r2SCAN+rVV10 with HSE06 band edges run on RbKS (Pnma, orthorhombic), P atom occupying a S lattice site, in the growth that favours it most finished: formation energy in the +1 charge state with the Fermi level at the valence band maximum = 0.20 eV, formation energy in the 0 charge state with the Fermi level at the valence band maximum = 0.86 eV, formation energy in the -1 charge state with the Fermi level at the valence band maximum = 2.98 eV
PBEsol+DMFT run on Ni3Si (Pm-3m) finished: largest long-lived d-shell local moment in the paramagnetic state = 0.074 Bohr magnetons, highest instantaneous on-site magnetic moment of the d electrons = 1.002 Bohr magnetons, quasiparticle mass renormalization = 1.479
PBE run on olivine-type LiNiPO4 finished: Ni spin magnetic moment m_s = 1.56 Bohr magnetons; vs experiment: ordered moment = 2.2 μB (for Ni, give or take 0.2, at 5 K, by neutron diffraction, on a single crystal)
r2SCAN run on KPuMo2O8 (P-3m1) finished: magnitude of the Pu spin magnetic moment with spin-orbit coupling = 4.17 Bohr magnetons, total spin magnetization with SOC = 4.87 μB per formula unit
PBEsol+DMFT at 600 K with a fixed double counting, paramagnetic run on KCo2N2 (I4/mcm), double counting: fixed, bands: pbesol, kelvin: 600 finished: PM-state E_gap (DMFT) = 0.0 eV, DMFT mass enhancement 1/Z = 1.72, Sommerfeld parameter γ per f.u. in dynamical mean-field theory (DMFT) = 27.2 mJ/(mol K²), largest screened local moment along one axis from paramagnetic DMFT = 0.42 Bohr magnetons, highest DMFT-calculated instantaneous local moment along the quantization axis = 1.60 Bohr magnetons
r2SCAN+rVV10 run on C24H30N6O6S4 (P-1, triclinic) finished: ΔE_hull = 154 meV atom⁻¹, atomization energy per atom = 4.74 eV per atom, density ρ = 1.51 g/cc
r2SCAN run on Zn2SnS4 (I-42m) finished: elastic tensor component C11 = 58.1 GPa, elastic tensor component C12 = 29.4 GPa, elastic tensor component C13 = 34.5 GPa, elastic tensor component C33 = 68.7 GPa, elastic tensor component C44 = 36.1 GPa, elastic tensor component C66 = 34.4 GPa
r2SCAN run on CuMn(PO4)2(011) slab (P2_1/m, monoclinic), O-terminated, with Cu and O beneath finished: displacement of surface oxygen atoms away from the middle of the slab = -0.72 Å
vdW-DF2 run on fluorite-type NiSi2, +3% uniaxial strain along [110] finished: softest optical mode frequency at q = 0 (negative if unstable) = 234.6 cm-1
the RPA on the bulk modulus (on r2SCAN's orbitals) run on CuGaSnS4 (I-4, tetragonal) finished: B_0 (RPA) = 46.3 GPa
r2SCAN run on YScInAl (P4mm, tetragonal), neutral Sc-on-Y antisite, 32-atom cell finished: avg. 1NN radial relaxation around the defect (+ outward, − inward) = -0.039 Å, greatest distance moved by any host atom = 0.064 Å
r2SCAN with HSE06 band edges run on La2Zr2O7 (C2/m), Nb on Zr's site finished: number of unpaired electrons in the +1 charge state = 0.00, number of unpaired electrons in the 0 charge state = 1, number of unpaired electrons in the -1 charge state = 2
r2SCAN run on Ta2Mn4Al3C3 (C2/c, monoclinic) finished: cell volume per atom = 11.9 A^3/atom
r2SCAN run on Ba2CoN2 (I4/mmm, tetragonal) finished: size of the Co NMR quadrupolar coupling C_Q = 264 MHz, highest-frequency Co NQR line = 56.5 MHz, principal EFG component V_zz at the N site = -2.54 ×10²¹ V/m², EFG asymmetry (N) = 0.02, size of the N NMR quadrupolar coupling C_Q = 1.26 MHz, highest-frequency N NQR line = 0.949 MHz
r2SCAN+rVV10 run on MoTeS (R3m), at 600 K finished: heat-carrier mean free path (median) = 52 nm, thermal-conductivity-weighted median phonon group velocity = 2.6 km s⁻¹, median lifetime of heat-carrying phonons = 17 ps
strained cells' stresses (r2SCAN) run on Cu2ZnSiTeS3 (Cm, monoclinic) finished: longitudinal elastic constant c_l (input to AMSET) = 122 GPa
PBEsol run on CoNiGe2Si2 (R3m), at 2.5 GPa finished: density of states within about 0.2 eV of the Fermi energy = 0.210 states/eV per atom
r2SCAN+rVV10 run on Ag2SnTe2Se (Cmc2_1, orthorhombic) finished: ΔE_hull = 58 meV atom⁻¹, atomization energy per atom = 3.07 eV per atom, density ρ = 5.97 g/cc, ΔH_f (incl. SOC) = -0.148 eV per atom
SevenNet-l3i5 (machine-learned potential) run on Mg3In2O6 (R3m) finished: formation energy per atom = -2.10 eV per atom
r2SCAN run on W5RuPt4 (P4/mmm) finished: Fermi-level density of states g(E_F) in the presence of SOC = 0.56 per eV per atom, cohesive energy including spin-orbit coupling = 6.60 eV per atom
r2SCAN+rVV10 run on C3H7NS (P212121) finished: elastic tensor component C11 = 13.6 GPa, elastic tensor component C12 = 10.3 GPa, elastic tensor component C13 = 10.1 GPa, elastic tensor component C22 = 20.8 GPa, elastic tensor component C23 = 4.8 GPa, elastic tensor component C33 = 14.5 GPa
r2SCAN run on Ac2Hf2O7 (Fd-3m) finished: net magnetization = 0.00 μ_B/atom
r2SCAN+U+rVV10 run on Cu8MnV7O32 (Cm) (remark: the magnetic order is undecided) finished: net magnetization = 0.04 μ_B/atom
PBEsol run on Ba4Zr3O10 (I4/mmm) finished: cell volume per atom = 15.4 A^3/atom
r2SCAN run on Ac2MnPuS6 (R-3, rhombohedral) finished: μ_Mn = 4.13 Bohr magnetons, μ_Pu = 4.26 Bohr magnetons
r2SCAN+rVV10 shifted to the HSE06 gap run on Cm2SiCl2 (P-3m1) finished: index of refraction at 589 nm for light polarized perpendicular to the c-axis = 1.90, refractive index at 589 nm for light polarized along c = 3.46
r2SCAN run on RbCoMnSe3 (P2_1/m, monoclinic) finished: intraband plasma frequency = 0.56 eV, Fermi-surface rms average of v_F = 1.39 ×10⁵ m/s, ρ_0λ product = 245 ×10⁻¹⁶ Ω m², smallest intraband plasma frequency = 0.20 eV, maximum Drude plasma frequency = 0.87 eV, figure of merit ρλ along the optimal transport axis = 111 ×10⁻¹⁶ Ω m²
r2SCAN+rVV10 run on Pb2Bi2Se5 (P-3m1, trigonal) finished: √⟨u_c²⟩ of Pb at 298 K = 0.121 Å, root-mean-square displacement of lead perpendicular to the c axis at 298 K = 0.109 Å, √⟨u_c²⟩ of Bi at 298 K = 0.122 Å, root-mean-square displacement of bismuth perpendicular to the c axis at 298 K = 0.108 Å, √⟨u_c²⟩ of Se at 298 K = 0.109 Å, root-mean-square displacement of selenium perpendicular to the c axis at 298 K = 0.099 Å
r2SCAN with HSE06 band edges run on stillwellite-type LaSiBO5 (P3_1, trigonal), N atom occupying an O lattice site, site 3a at 0.33 0.14 0.31 finished: ε(+1/0) − E_v = 0.45 eV, E_c − ε(+1/0) = 6.72 eV, ε(0/-1) − E_v = 1.97 eV, E_c − ε(0/-1) = 5.20 eV
r2SCAN+D3(BJ) run on Sc6MgZnO2 (Fm-3m, cubic) finished: density of states within about 0.4 eV of the Fermi energy = 0.491 states/eV per atom, ΔE_mix vs. Pm-3m Sc3ZnO and Pm-3m Sc3MgO = 11.79 meV atom⁻¹
r2SCAN run on Zr3As (P4_2/n, tetragonal) finished: cell volume per atom = 20.8 A^3/atom
r2SCAN run on Pu3Pd4 (R-3, rhombohedral) finished: Pu-6d N(E_F) per eV per Pu atom = 0.50, Pu-5f N(E_F) per eV per Pu atom = 1.05, Pd-4d N(E_F) per eV per Pd atom = 0.11